| Crystal | Space group | Case | Theory | Remark | Result | experimental value |
|---|---|---|---|---|---|---|
| CrB-type niobium monoboride | - | absolute temperature 300 K | r²SCAN | metallic, and in good metals electrons carry most of the heat; the lattice part leaves out scattering by electrons, so may be too high | carrier thermal conductivity at 300 K according to the Wiedemann–Franz law 76 W/(m·K); lattice thermal conductivity (kL) 230 W/(m·K); kL (no isotope scattering) 240 W/(m·K); κL at 100 nm grain size 49 W/(m·K); lattice component of thermal diffusivity 88 mm²/s; CV 2.66 MJ/(m³ K); anharmonic phonon linewidth as a percentage of phonon frequency (weighted by heat capacity) 0.17 | thermal conductivity 15.6 W/(m K) (δ, CrB type) |
| Rb2Ge4O7 | P-3m1 | - | r²SCAN | - | E above hull 0.0 meV per atom; cohesive energy per atom 4.62 eV atom⁻¹; mass density 4.26 g/cm3 | - |
| Na3In3CrBr8 | C2/m | - | r2SCAN+U+rVV10 | - | nearest-neighbour bond length d(Cr–Br) 2.59 Å; nearest-neighbour bond length d(Na–Br) 2.92 Å; nearest-neighbour bond length d(In–Br) 3.24 Å | - |
| In2CrTiF8 | P-1 | - | r2SCAN+U+rVV10 shifted to the HSE06 gap | - | calculated E_onset − Eg 0.12 eV; direct optical absorption onset E_onset at 10 μm⁻¹ 2.82 eV; direct optical absorption coefficient α at λ = 589 nm 0.00 per μm; ideal solar conversion efficiency of a 0.5 micron thick PV cell without phonon-assisted absorption 10.3 % | - |
| SrIn5 | P6/mmm | strained +2.25% in shear between [11-20] and [0001] | PET-MAD-S 1.6 (machine-learned potential) | - | elastic strain energy 0.832 meV per atom; τ 0.409 GPa | - |
| double perovskite Ba2SmSbO6 | - | n-type carriers | HSE06 | - | peak relaxation-time-normalized power factor at 300 K with S at least 100 μV K⁻¹ in absolute value 2.5 ×10¹⁰ W/(m K² s); peak relaxation-time-normalized power factor at 600 K with S at least 100 μV K⁻¹ in absolute value 24 ×10¹⁰ W/(m K² s) | - |
| caesium lithium sulphate | Pnma | - | HSE06+D3 | - | atomic volume 15.6 A^3/atom | volume 16.19 Å³/atom (diffraction) |
| NbSn2 deposited on AlN(000-1) | - | - | r²SCAN | - | specific interfacial energy 2.05 J m-2 | - |